First-principles data

Sc2TeS2 in Immm by r2SCAN+rVV10 => maximum phonon frequency 416 cm^-1, highest longitudinal-optic mode frequency at the Brillouin zone centre 416 cm^-1, average phonon frequency 196 cm^-1, equivalent Debye temperature for the first phonon frequency moment 377 K, width of the widest forbidden frequency range between phonon bands 6 cm^-1, ZPVE 36.5 meV/atom
Mg5Ni3O8 in R-3m by r2SCAN+U => maximum phonon frequency 671 cm^-1, highest longitudinal-optic mode frequency at the Brillouin zone centre 662 cm^-1, average phonon frequency 373 cm^-1, equivalent Debye temperature for the first phonon frequency moment 716 K, width of the widest forbidden frequency range between phonon bands 0 cm^-1, ZPVE 69.5 meV/atom
rhombohedral La$_6$O$_8$Se in #148 by r²SCAN => maximum phonon frequency 524 cm^-1, highest longitudinal-optic mode frequency at the Brillouin zone centre 523 cm^-1, average phonon frequency 236 cm^-1, equivalent Debye temperature for the first phonon frequency moment 452 K, width of the widest forbidden frequency range between phonon bands 7 cm^-1, ZPVE 43.8 meV/atom
orthorhombic K$_2$MnSe$_2$ in #72 by r2SCAN+rVV10 => maximum phonon frequency 244 cm^-1, highest longitudinal-optic mode frequency at the Brillouin zone centre 243 cm^-1, average phonon frequency 126 cm^-1, equivalent Debye temperature for the first phonon frequency moment 242 K, width of the widest forbidden frequency range between phonon bands 0 cm^-1, ZPVE 23.4 meV/atom
BaCo4InO7 in P1 by r2SCAN+U => maximum phonon frequency 657 cm^-1, highest longitudinal-optic mode frequency at the Brillouin zone centre 650 cm^-1, average phonon frequency 302 cm^-1, equivalent Debye temperature for the first phonon frequency moment 579 K, width of the widest forbidden frequency range between phonon bands 82 cm^-1, ZPVE 56.1 meV/atom
monoclinic AgCO$_3$ in #15 by r²SCAN => maximum phonon frequency 1461 cm^-1, average phonon frequency 512 cm^-1, equivalent Debye temperature for the first phonon frequency moment 982 K, width of the widest forbidden frequency range between phonon bands 289 cm^-1, ZPVE 95.2 meV/atom, isochoric specific heat capacity (298 K) 0.483 kJ/(kg K)
MgZnSe2 in Pna21 by r2SCAN+rVV10 => maximum phonon frequency 326 cm^-1, highest longitudinal-optic mode frequency at the Brillouin zone centre 326 cm^-1, average phonon frequency 173 cm^-1, equivalent Debye temperature for the first phonon frequency moment 332 K, width of the widest forbidden frequency range between phonon bands 47 cm^-1, ZPVE 32.2 meV/atom
loellingite FeAs$_2$ by r²SCAN => maximum phonon frequency 372 cm^-1, highest longitudinal-optic mode frequency at the Brillouin zone centre 372 cm^-1, average phonon frequency 229 cm^-1, equivalent Debye temperature for the first phonon frequency moment 439 K, width of the widest forbidden frequency range between phonon bands 0 cm^-1, ZPVE 42.5 meV/atom [experimental value: Debye temperature = 510 K (single crystal, calorimetric, specific heat)]